At the PBEsol+DMFT level, Cr1 Hf2 Mn3 (R-3m, No. 166) (+1.5% [1-100] uniaxial strain, lateral dimensions fixed) shows a Sommerfeld parameter γ of 57.450 mJ/(mol K²).

At the PBEsol+DMFT level, the (0001) Co2 Ni3 surface (R-3m, No. 166) (10.0 Å thick film) shows a Sommerfeld parameter γ of 103.20 mJ/(mol K²).

According to PBEsol+DMFT, Hf1 S6 V1 Zr1 (P312, No. 149) has a Sommerfeld parameter γ of 41.130 mJ/(mol K²).

According to PBEsol+DMFT, D022 VPd3 has a Sommerfeld parameter γ of 15.668 mJ/(mol K²).

At the PBEsol+DMFT level, VCr2CoRh4 (I4/mmm) shows a Sommerfeld parameter γ of 64.392 mJ/(mol K²).

At the PBEsol+DMFT level, C2 Cr1 Mo1 V1 W1 (P4mm, No. 99) (in the NbMoVCrC2 lattice) shows a Sommerfeld parameter γ of 8.100 mJ/(mol K²).

At the PBEsol+DMFT level, Fe9 Hf2 Sc1 (R-3m, No. 166) (uniaxially strained by -4.5% along [0001]) shows a Sommerfeld parameter γ of 140.4 mJ/(mol K²).

At the PBEsol+DMFT level, Al1 Ti5 W4 (P4/mmm, No. 123) shows a Sommerfeld parameter γ of 33.34 mJ/(mol K²).

According to PBEsol+DMFT, Ni2 Ru3 (R-3m, No. 166) has a Sommerfeld parameter γ of 29.415 mJ/(mol K²).

At the PBEsol+DMFT level, the (100) Ge1 La1 Ru1 surface (P4/nmm, No. 129) (4.3 Å thick film) shows a Sommerfeld parameter γ of 8.487 mJ/(mol K²).

According to PBEsol+DMFT, cubic NbC (+2% equibiaxial strain in (110)) has a Sommerfeld parameter γ of 1.910 mJ/(mol K²). Measurements on NbC (Fm-3m) find a Sommerfeld coefficient of 3 mJ/(mol K²) (from the normal state's heat capacity, on a pressed powder).

At the PBEsol+DMFT level, AlB2-type CrB2 (P6/mmm) shows a Sommerfeld parameter γ of 18.636 mJ/(mol K²). As measured, CrB2 (P6/mmm) has a Sommerfeld coefficient of 13.59 mJ/(mol K²).